Q: What does r²SCAN give for tetragonal CaSiP2 (space group No. 122) (remark: has imaginary modes; without LO-TO splitting)?
A: The highest zone-center phonon frequency is 506 cm⁻¹.

Q: What does GGA-PBEsol give for trigonal RbAg2TlSe2 (space group No. 164) (remark: without LO-TO splitting)?
A: The highest zone-center phonon frequency is 156 cm⁻¹.

Q: What does GGA-PBEsol give for GaAl2As3 (space group P3m1) (+2% biaxial strain in the (10-10) plane) (remark: without LO-TO splitting)?
A: The highest zone-center phonon frequency is 355 cm⁻¹.

Q: What does PBEsol+D3(BJ)-ATM give for CsAgMgTe2 (space group I-4m2) (remark: without LO-TO splitting)?
A: The highest zone-center phonon frequency is 262 cm⁻¹.

Task: estimate the LDA result for trigonal BaAg2S2 (space group No. 164) (remark: without LO-TO splitting).
Answer: highest zone-center phonon frequency 268 cm⁻¹

Q: What does r2SCAN+rVV10 give for K2C4O2S2·2H2O (space group P21/c) (remark: without LO-TO splitting)?
A: The highest zone-center phonon frequency is 3665 cm⁻¹.

Task: estimate the PET-OMAD-S (machine-learned potential) result for rock-salt cadmium oxide (-1.6% biaxial strain in the (001) plane) (remark: without LO-TO splitting).
Answer: highest zone-center phonon frequency 305 cm⁻¹
Experiment gives unstrained CdO (rocksalt, Fm-3m) a highest zone-centre phonon of 262 cm⁻¹ (infrared measurements).

Task: estimate the r²SCAN result for orthorhombic Ga2GeSe4 (space group No. 66) (remark: has imaginary modes; without LO-TO splitting).
Answer: highest zone-center phonon frequency 290 cm⁻¹

Task: estimate the r²SCAN result for KLiYF5 (space group P21/c) (remark: without LO-TO splitting).
Answer: highest zone-center phonon frequency 569 cm⁻¹

Task: estimate the r2SCAN+D3(BJ) result for orthorhombic Cu2TiSnO6 (space group No. 25) (remark: not the ground state; without LO-TO splitting).
Answer: highest zone-center phonon frequency 758 cm⁻¹

Q: What does SevenNet-0 (machine-learned potential) give for monoclinic Mg2CdHgSe4 (space group No. 6) (on the lattice of Mg2CdHgTe4) (remark: without LO-TO splitting)?
A: The highest zone-center phonon frequency is 237 cm⁻¹.

Task: estimate the HSE06 result for tetragonal RuPb2 (space group No. 140) (remark: without LO-TO splitting).
Answer: highest zone-center phonon frequency 187 cm⁻¹